Experimental results

In the laboratory, KGaP4O12 (C2/m, 72 atoms per cell, diffraction) shows a volume of the unit cell of 1041 Å³.
In the laboratory, TlBiSe2 (R-3m, hexagonal axes, 12 atoms per cell, x-ray diffraction) shows a volume of the unit cell of 348.8 Å³.
In the laboratory, K2Mg(CO3)2 (R-3m, hexagonal axes, Z = 3, single crystal, synchrotron single-crystal XRD) shows a volume of the unit cell of 397.7 Å³.
According to lab measurements, CoGe (FeSi type (B20), P213, 8 atoms per cell) has a volume of the unit cell of 99.7 Å³.
In the laboratory, Cu2ZnSnS4 (kesterite, I-4, 16 atoms per cell, neutron powder diffraction) shows a volume of the unit cell of 320.4 Å³.
In the laboratory, PdS (P42/m, 16 atoms per cell, diffraction) shows a volume of the unit cell of 274.1 Å³.
In the laboratory, ZrSiO4 (I41/amd, Z = 4, diffraction) shows a volume of the unit cell of 256.1 Å³.
According to lab measurements, TiPt3 (D0_24, P63/mmc, Z = 4) has a volume of the unit cell of 238 Å³.
In the laboratory, BaPd2As2 (ThCr2Si2-type tetragonal, I4/mmm, Z = 2, single crystal, 300 K, powder X-ray diffraction) shows a volume of the unit cell of 208 Å³.
In the laboratory, HfFe2 (Fd-3m, 24 atoms per cell) shows a volume of the unit cell of 345.9 Å³.
In the laboratory, YIrSn (Pnma, 12 atoms per cell, Guinier powder X-ray diffraction) shows a volume of the unit cell of 249.6 Å³.
According to lab measurements, Cs2TeCl6 (Fm-3m, 36 atoms per cell, diffraction) has a volume of the unit cell of 1140 Å³.
According to lab measurements, K2Zr(BO3)2 (R-3m, hexagonal axes, 33 atoms per cell, diffraction structure determination) has a volume of the unit cell of 423.4 Å³.
According to lab measurements, K2Ca(CO3)2 (R-3m, hexagonal axes, 33 atoms per cell, X-ray diffraction) has a volume of the unit cell of 454.2 Å³.
In the laboratory, MoIr3 (P63/mmc, Z = 2, polycrystal, X-ray powder diffraction) shows a volume of the unit cell of 114.3 Å³.
In the laboratory, Ho3Co4Ge13 (Y3Co4Ge13 type, Pm-3n, Z = 2) shows a volume of the unit cell of 668.1 Å³.
According to lab measurements, SrTmCuS3 (Cmcm, 24 atoms per cell, 295 K, powder X-ray diffraction) has a volume of the unit cell of 511.3 Å³.
According to lab measurements, Na3Fe2Mo5O16 (P-3m1, Z = 2, diffraction) has a volume of the unit cell of 628.1 Å³.
According to lab measurements, CsAu3S2 (P-3m1, 6 atoms per cell, diffraction) has a volume of the unit cell of 168.7 Å³.
In the laboratory, YbFe2Al10 (orthorhombic YbFe2Al10-type, Cmcm, Z = 4, 300 K, powder X-ray diffraction) shows a volume of the unit cell of 815.7 Å³.
In the laboratory, ZnS (β (zincblende), F-43m, Z = 4) shows a volume of the unit cell of 160.6 Å³.
In the laboratory, Cu2FeSiS4 (Pmn21, 16 atoms per cell, 2 K, neutron powder diffraction) shows a volume of the unit cell of 290.9 Å³.
According to lab measurements, GaH12C4NO (P21/c, Z = 4, 153 K, diffraction) has a volume of the unit cell of 696 Å³.
In the laboratory, CrSi2 (C40, P6222, Z = 3, as cast, x-ray powder diffraction) shows a volume of the unit cell of 108.2 Å³.
In the laboratory, GaP2O9 (P63, Z = 6, diffraction) shows a volume of the unit cell of 1185 Å³.
In the laboratory, MoTe2 (orthorhombic Td (gamma, 1T'), Pmn21, Z = 4, single crystal, 100 K, single-crystal X-ray diffraction) shows a volume of the unit cell of 302.1 Å³.
In the laboratory, Pb2CO4 (P212121, 28 atoms per cell, diffraction) shows a volume of the unit cell of 432.1 Å³.
In the laboratory, Ta2Mn3O8 (I41/a, 104 atoms per cell, 100 K, diffraction) shows a volume of the unit cell of 1229 Å³.
In the laboratory, H11C4NO2 (P21/c, Z = 4, 200 K, diffraction) shows a volume of the unit cell of 572.7 Å³.
According to lab measurements, TiOs (Pm-3m, Z = 1, diffraction) has a volume of the unit cell of 29.22 Å³.
In the laboratory, Al2Fe3Si4 (Cmcm, 36 atoms per cell, 293 K, diffraction) shows a volume of the unit cell of 461 Å³.
According to lab measurements, C10H9NO4 (P-1, 48 atoms per cell, 296 K, diffraction) has a volume of the unit cell of 479.2 Å³.